Computed values

Task: estimate the r²SCAN result for PbS$_{2}$ (Pnma).
Answer: E$_{f}$ -0.34 eV atom⁻¹

Q: What does OFR2 give for Y4CdAuZn2 (Pmm2) (1 + 1 superlattice) (remark: doubtful: it includes the strain energy of another functional's geometry)?
A: The E$_{f}$ is -0.49 eV atom⁻¹.

Q: What does r²SCAN give for Sr$_{2}$Zn$_{4}$InGe$_{3}$ (P$\bar{4}$m2)?
A: The E$_{f}$ is -0.42 eV atom⁻¹.

Q: What does r2SCAN+SOC give for Cd$_{4}$SSe$_{2}$Te (R3m) (remark: doubtful: it includes the strain energy of another functional's geometry)?
A: The E$_{f}$ is -0.59 eV atom⁻¹.

Q: What does r²SCAN give for La$_{2}$AgAu (Pmn2$_{1}$)?
A: The E$_{f}$ is -0.58 eV atom⁻¹.

Task: estimate the r2SCAN+rVV10 result for HfTe$_{2}$Se (P2$_{1}$/m).
Answer: E$_{f}$ -0.87 eV atom⁻¹

Task: estimate the r²SCAN result for Ag$_{3}$AuSn (Cm).
Answer: E$_{f}$ -0.02 eV atom⁻¹

Task: estimate the r²SCAN result for FePd12Pt3 (Im-3m).
Answer: E$_{f}$ -0.06 eV atom⁻¹

Task: estimate the r2SCAN+rVV10 result for 2M-WS2 (C2/m) (no spin).
Answer: E$_{f}$ -0.74 eV atom⁻¹
In experiments on WS2 (P63/mmc), the formation enthalpy is -259.4 kJ/mol (thermochemical tables).

Q: What does PBEsol give for Ru$_{5}$Ni$_{4}$ (I4/mmm)?
A: The E$_{f}$ is 0.12 eV atom⁻¹.

Task: estimate the r2SCAN+rVV10 result for RbSrZnCl5 (C2/c).
Answer: E$_{f}$ -2.19 eV atom⁻¹

Q: What does r2SCAN+rVV10 give for RbKPoSe4 (Cm)?
A: The E$_{f}$ is -0.76 eV atom⁻¹.

Task: estimate the r2SCAN+rVV10 result for CsCeGeS$_{4}$ (P2$_{1}$/m).
Answer: E$_{f}$ -1.51 eV atom⁻¹

Q: What does RPA@PBEsol give for FePd$_{7}$ (Fm$\bar{3}$m) (remark: doubtful: it includes the strain energy of another functional's geometry)?
A: The E$_{f}$ is -0.13 eV atom⁻¹.

Q: What does r2SCAN+rVV10 give for PtSb$_{2}$S$_{4}$ (Pnma)?
A: The E$_{f}$ is -0.31 eV atom⁻¹.

Q: What does optPBE-vdW give for Bi$_{2}$S$_{2}$Te (R3m)?
A: The E$_{f}$ is -0.41 eV atom⁻¹.

Task: estimate the r²SCAN result for a random solid solution of Ni$_{0.767}$Ta$_{0.233}$B (Cmcm) (remark: The cell didn't keep the structure that is given, since its atoms moved up to 1.1 Å from their sites, so its values are those of a distorted form).
Answer: E$_{f}$ -0.28 eV atom⁻¹

Q: What does r²SCAN give for MgO (R$\bar{3}$m)?
A: The E$_{f}$ is -2.91 eV atom⁻¹.
In experiments on MgO (Fm-3m), the formation enthalpy is -600 kJ/mol (powder, tabulated experimental enthalpy).

Task: estimate the PET-MAD-S 1.6 (machine-learned potential) result for CsIH6 (R-3m).
Answer: E$_{f}$ 0.72 eV atom⁻¹

Q: What does r²SCAN give for La$_{6}$ScZn$_{2}$ (C2/m)?
A: The E$_{f}$ is -0.13 eV atom⁻¹.

Task: estimate the r2SCAN+rVV10 result for MnFeSe2I (C2/m).
Answer: E$_{f}$ -0.56 eV atom⁻¹

Q: What does PET-MAD-S 1.6 (machine-learned potential) give for V$_{6}$C$_{3}$N (R3)?
A: The E$_{f}$ is -0.80 eV atom⁻¹.

Task: estimate the r²SCAN result for NaEuBO$_{3}$ (C2/m).
Answer: E$_{f}$ -2.71 eV atom⁻¹

Task: estimate the r²SCAN result for paramelaconite (Cu$_{4}$O$_{3}$).
Answer: E$_{f}$ -0.65 eV atom⁻¹

Task: estimate the optB88-vdW result for Li2BaCaSb2 (P-3m1).
Answer: E$_{f}$ -1.08 eV atom⁻¹

Q: What does PBEsol+D3(BJ) give for Ca$_{3}$SiO (Imma)?
A: The E$_{f}$ is -1.67 eV atom⁻¹.

Task: estimate the HSE06 result for Cd3Te2Se (Cc).
Answer: E$_{f}$ -0.64 eV atom⁻¹

Task: estimate the PBEsol result for ZrRu4Al3 (P4/mmm).
Answer: E$_{f}$ -0.65 eV atom⁻¹

Task: estimate the r²SCAN result for ScCoIrB2 (I-4m2).
Answer: E$_{f}$ -0.66 eV atom⁻¹

Q: What does r²SCAN give for SrMg$_{2}$As$_{2}$ (I4/mmm)?
A: The E$_{f}$ is -1.03 eV atom⁻¹.

Q: What does r²SCAN give for PdCo4Ag (F-43m)?
A: The E$_{f}$ is 0.14 eV atom⁻¹.

Task: estimate the r²SCAN result for Zr$_{7}$N$_{9}$ (Immm).
Answer: E$_{f}$ -1.74 eV atom⁻¹